Computed values

crystal	space group	system	lab value	method	remark	result
La3Fe2N3P2	No. 139	(100) surface, 7.5 Å film	-	r²SCAN	-	work function 2.72 eV
Hf4MoPd	No. 123	(110) surface, 11.7 Å film	-	r²SCAN	-	mean distance to the nearest neighbour 2.787 Å; distance between the film's outermost nuclei 9.331 Å; shortest distance between two atoms 2.711 Å
UGe2 (uranium digermanide)	No. 65	-	ordered moment 1.4 μB (orthorhombic, for U, quoted from earlier experiment)	WC	-	density of states within about 0.2 eV of the Fermi level 1.617 states/eV per atom; spin polarisation near the Fermi level 53.87 %; largest spin moment on one atom 1.416 μB
Y6W0.75Te0.25O12	R-3	random alloy	-	HSE	-	theoretical band gap with spin-orbit coupling 4.48 eV; theoretical least direct gap 4.72 eV; theoretical gap bowing 1.20 eV; bowing with spin-orbit coupling 1.36 eV
γ-gallium selenide	-	+1.6% uniaxial strain along [11-20], other dimensions held	-	rVV10	-	lowest optical phonon at the zone centre (negative if imaginary) 54.22 cm⁻¹
Cs2Cu2F7	No. 12	-	-	r²SCAN	-	energy above hull 70 meV/atom; cohesive energy 3.62 eV/atom; density 4.64 g/cm³
MgBiS2Br	C2/m	-	-	PET-MAD-S 1.6 (machine-learned potential)	-	energy of formation -1.15 eV per atom
AlB2-type chromium diboride	-	-	-	HSE	-	lowest optical phonon at the zone centre (negative if imaginary) 427.8 cm⁻¹
Pt6AuSn	No. 123	Au_Sn^0 defect, 32-atom cell	-	r²SCAN	-	mean outward shift of the defect site's first shell of neighbours 0.013 Å; largest shift of a host atom 0.024 Å
Hf2ZnSb	No. 11	-	-	r²SCAN	-	energy of formation -0.42 eV per atom
YMnSi	P4/nmm	(102) surface, ending in Si over Y and Mn	-	r²SCAN	-	moment within spheres of topmost atoms (Mn) 3.69 μB
ScFeZn	No. 74	-	-	r²SCAN	metallic, and in good metals electrons carry most of the heat	bulk over shear modulus 1.93; longitudinal sound speed 5.26 km/s; transverse sound speed 2.92 km/s; mean sound speed 3.25 km/s; Debye temperature 386 K; minimum lattice thermal conductivity 0.99 W/(m K)
LiGaSi2O6	C222	-	-	MACE-MPA-0+D3(BJ) (machine-learned potential)	-	energy of formation -2.69 eV per atom
ZnMn2O4 (zinc manganite)	No. 8	-	ZnMn2O4 (I41/amd): volume 10.80 Å³/atom (diffraction)	r2SCAN+U	-	volume 10.8 Å³ per atom
Ta6VW	No. 139	-	-	r²SCAN	-	nearest neighbours (Ta–V) 2.79 Å; nearest neighbours (Ta–W) 2.79 Å; nearest neighbours (Ta–Ta) 2.86 Å
SrMoF6	No. 87	-	-	MACE-MPA-0 (machine-learned potential)	doubtful	shear modulus (Hill average) 20.42 GPa; Young's modulus (Hill average) 53.81 GPa; elastic constant C11 120.1 GPa; elastic constant C12 13.58 GPa; elastic constant C44 9.34 GPa; Poisson's ratio (Hill average) 0.317